Calculations on CaB4O7 (calcium tetraborate) in Pmn21, orthorhombic with r²SCAN yield a bulk modulus of 144 GPa.
Calculations on Ag2AsPSe4 in P1, triclinic with r2SCAN+rVV10 yield a bulk modulus of 22 GPa.
With r²SCAN, we obtain for Ag8CdAl6TcF32 in P-1 a bulk modulus of 52 GPa.
Calculations on WRe2Te4 in P-1, triclinic with r2SCAN+rVV10 yield a bulk modulus of 52 GPa.
With r²SCAN, we obtain for KAlW2O8 (potassium aluminum double tungstate) in P-3m1, trigonal a bulk modulus of 45 GPa.
Calculations on Ti3NbB4 in Pm, monoclinic with r²SCAN yield a bulk modulus of 229 GPa.
With r²SCAN, we obtain for Lu6Os6Ga16Si in R3m, rhombohedral a bulk modulus of 117 GPa.
Calculations on Mn2C in Pbcn, orthorhombic with r²SCAN yield a bulk modulus of 155 GPa.
With r²SCAN, we obtain for MgZrNiRh in F-43m, cubic a bulk modulus of 144 GPa.
Calculations on ordered Zr0.5Ti1.5As in I4mm, tetragonal with r²SCAN yield a bulk modulus of 143 GPa.
Calculations on ScRhPtCu in Pmmm, orthorhombic with r²SCAN yield a bulk modulus of 181 GPa.
With r2SCAN+rVV10, we obtain for Mg2Ni2Sn in P-3m1, trigonal a bulk modulus of 90 GPa.
Calculations on Sc2Te2S in R-3m, rhombohedral with vdW-DF2 yield a bulk modulus of 27 GPa.
With LDA, we obtain for strontianite (SrCO3) in Pnma a bulk modulus of 73 GPa. In the lab, it shows a bulk modulus of 64 GPa (Brillouin scattering).
With r2SCAN+rVV10, we obtain for C6H8FeN8O2S2 in C2/c, monoclinic a bulk modulus of 23 GPa.
With PET-OMat-S (machine-learned potential), we obtain for YIr3Si2 in P6/mmm a bulk modulus of 204 GPa.
Calculations on Zr6FeIn2 in P-62m, hexagonal with r²SCAN yield a bulk modulus of 98 GPa.
Calculations on Nb2MnRu in P4/mmm with r²SCAN yield a bulk modulus of 243 GPa.
With r²SCAN, we obtain for Na3BO3 (trisodium orthoborate) in P21/c, monoclinic a bulk modulus of 57 GPa.
Calculations on Pd3Ag in Cmmm, orthorhombic with r²SCAN yield a bulk modulus of 160 GPa.
Calculations on AgGaTeI2 in Cm, monoclinic with r2SCAN+rVV10 yield a bulk modulus of 23 GPa.
Calculations on ordered PbS0.25Se0.75 in Pmmm, orthorhombic with PET-MAD-S 1.6 (machine-learned potential) yield a bulk modulus of 49 GPa.
Calculations on AlPSe4 in I-4, tetragonal with MACE-MPA-0 (machine-learned potential) yield a bulk modulus of 18 GPa.
Calculations on Mo3AsP2 in P-6m2, hexagonal with PBEsol yield a bulk modulus of 225 GPa.